## anti-K2NiF4-type K4OBr2
r²SCAN results
volume per atom: 31.3 Å³/atom
experiment: volume = 31.25 Å³/atom (diffraction)

## 2H-molybdenum(IV) selenide, V_Mo center
r²SCAN+rVV10 with HSE06 band edges results
remark: The perfect crystal gains by a distortion that a defect or a carrier set off in another calculation, so it is probably unstable at 0 K, and these numbers are for the undistorted form
(+/0) CTL above the VBM: 0.14 eV
(+/0) CTL below the CBM: 1.33 eV
(0/-) CTL above the VBM: 0.46 eV
(0/-) CTL below the CBM: 1.01 eV
(-/2-) CTL above the VBM: 1.06 eV
(-/2-) CTL below the CBM: 0.42 eV

## Sr2CuCoN2(001) surface (space group P4_2/mnm)
r²SCAN results
surface energy γ: 1.20 J/m²

## Mg2ZnN2 (space group I4/mmm)
HSE06 results
calculated direct band gap: 1.43 eV

## Sr2BiInS5 (space group Cmc2_1)
rev-vdW-DF2 results
remark: doubtful: it includes the strain energy of another functional's geometry
enthalpy of formation: -1.38 eV per atom

## KAlGeO4 (space group I-4)
HSE06 results
lowest q = 0 optical phonon frequency ν_opt (minus sign if imaginary): 104.3 cm^-1

## Mg30MnVO32 (space group P4/mmm)
r²SCAN+U results
Bader volume averaged over Mg sites: 4.5 Å³
Bader volume averaged over Mn sites: 8.9 Å³
Bader volume averaged over V sites: 9.3 Å³
Bader volume averaged over O sites: 14.0 Å³

## Be2Si2AsP3 (space group C2)
r²SCAN results
shear modulus of elasticity: 73 GPa
elastic modulus: 175 GPa

## Sc6Co2Si (space group Immm)
r²SCAN results
elastic stiffness C44: 47.6 GPa
elastic stiffness C55: 33.1 GPa
elastic stiffness C66: 46.9 GPa

## Zr2Ni2Cu (space group Immm)
r²SCAN results
absolute value of the nuclear quadrupole coupling constant of nickel: 19.9 MHz
highest ν_NQR(Ni): 10.2 MHz
EFG V_zz (Cu): 6.36 ×10²¹ V/m²
η_Q(Cu): 0.82
absolute value of the nuclear quadrupole coupling constant of copper: 33.8 MHz
highest ν_NQR(Cu): 18.7 MHz

## C38H32O4Si4 (space group P-1)
HSE06 results
calculated direct band gap: 3.71 eV
calculated E_gap with SO coupling: 3.54 eV

## praseodymium iron garnet (Pr3Fe5O12)
r²SCAN+U results
remark: 4f levels left out
distance to the convex hull: 9 meV per atom
mass density: 5.80 g/cm³
total magnetization excluding 4f moments: 5 μB per formula unit